{"compound": "KPaSe2S", "space_group": "#123", "method": "HSE06", "theoretical least direct gap [eV]": 1.60, "theoretical band gap with spin-orbit coupling [eV]": 1.34, "theoretical least direct gap with spin-orbit coupling [eV]": 1.34}
{"compound": "MgZnSeS", "space_group": "P3m1", "method": "HSE06", "theoretical least direct gap [eV]": 2.86, "theoretical band gap with spin-orbit coupling [eV]": 2.74, "theoretical least direct gap with spin-orbit coupling [eV]": 2.74}
{"compound": "Cs3VTe3S", "space_group": "#62", "method": "HSE06", "theoretical least direct gap [eV]": 1.75}
{"compound": "V2SiO5", "space_group": "#2", "method": "HSE06", "theoretical least direct gap [eV]": 3.04}
{"compound": "Cs3LaAc2Te6 (cesium lanthanum actinium telluride)", "space_group": "#12", "method": "HSE06", "theoretical least direct gap [eV]": 2.69, "theoretical band gap with spin-orbit coupling [eV]": 2.10, "theoretical least direct gap with spin-orbit coupling [eV]": 2.51}
{"compound": "Sr2CaAsCl3", "space_group": "#123", "method": "HSE06", "theoretical least direct gap [eV]": 2.39, "theoretical band gap with spin-orbit coupling [eV]": 2.33}
{"compound": "CuFeCrO4 (copper iron chromium oxide)", "space_group": "#91", "method": "HSE06", "theoretical least direct gap [eV]": 2.24}
{"compound": "strontianite (SrCO3)", "space_group": "Pnma", "method": "HSE06", "theoretical least direct gap [eV]": 6.47, "theoretical band gap with spin-orbit coupling [eV]": 6.45}
{"compound": "Ge5F12", "space_group": "P21/c", "method": "HSE06", "theoretical least direct gap [eV]": 5.86, "theoretical band gap with spin-orbit coupling [eV]": 5.79}
{"compound": "CaZrS3 (calcium zirconium sulfide)", "space_group": "#62", "method": "HSE06", "theoretical least direct gap [eV]": 2.13, "theoretical band gap with spin-orbit coupling [eV]": 2.04}
{"compound": "C26H42Si2", "space_group": "#2", "method": "HSE06", "theoretical least direct gap [eV]": 3.30, "theoretical band gap with spin-orbit coupling [eV]": 3.30}
{"compound": "Ta2NbO8 (tantalum niobium oxide)", "space_group": "#12", "method": "r²SCANh", "theoretical least direct gap [eV]": 3.91, "density [g/cm³]": 6.66, "energy above competing phases [meV/atom]": 45}
{"compound": "HgIBr", "space_group": "Cmc21", "experiment": "HgIBr (alloy, Cmc21): band gap 2.7 eV (approximate absorption edge from UV-vis diffuse reflectance)", "method": "HSE06", "theoretical least direct gap [eV]": 2.98, "theoretical band gap with spin-orbit coupling [eV]": 2.70, "theoretical least direct gap with spin-orbit coupling [eV]": 2.72}
{"compound": "Sr2AlH7", "space_group": "C2/c", "method": "HSE06", "theoretical least direct gap [eV]": 4.37, "density [g/cm³]": 2.92, "energy above competing phases [meV/atom]": -22}
{"compound": "Li2MnTi2S6 (lithium manganese titanium sulfide)", "space_group": "#12", "method": "r²SCAN", "theoretical least direct gap [eV]": 0.37}
{"compound": "ErAgP2Se6", "space_group": "#163", "method": "HSE06", "remark": "4f levels left out", "theoretical least direct gap [eV]": 2.59}
{"compound": "Cs2PbSn2Se4 (cesium lead tin selenide)", "space_group": "#12", "method": "HSE06", "theoretical least direct gap [eV]": 1.31, "theoretical band gap with spin-orbit coupling [eV]": 1.09, "theoretical least direct gap with spin-orbit coupling [eV]": 1.21}
{"compound": "Ca2HfGeO6", "space_group": "Cmc21", "method": "HSE06", "theoretical least direct gap [eV]": 5.35, "theoretical band gap with spin-orbit coupling [eV]": 5.35}
{"compound": "Cu2InGaTe4 (copper indium gallium telluride)", "space_group": "#82", "experiment": "Cu2InGaTe4 (alloy, I-42d): band gap 1.27 eV (film, optical absorption)", "method": "HSE06", "theoretical least direct gap [eV]": 1.22}
{"compound": "CsTiTaO5", "space_group": "Pnma", "method": "HSE06", "theoretical least direct gap [eV]": 4.87}
{"compound": "C7H10N2O6", "space_group": "P21", "method": "HSE06", "theoretical least direct gap [eV]": 6.04, "theoretical band gap with spin-orbit coupling [eV]": 6.04}
{"compound": "BaAuNpTe3 (barium gold neptunium telluride)", "space_group": "#63", "method": "HSE06", "theoretical least direct gap [eV]": 1.19}
{"compound": "Li3TbHo2Se6 (lithium terbium holmium selenide)", "space_group": "#12", "method": "r²SCAN", "remark": "4f levels left out", "theoretical least direct gap [eV]": 2.53}
{"compound": "TlPbTiBr6", "space_group": "P1", "method": "HSE06", "theoretical least direct gap [eV]": 2.49, "theoretical band gap with spin-orbit coupling [eV]": 2.44}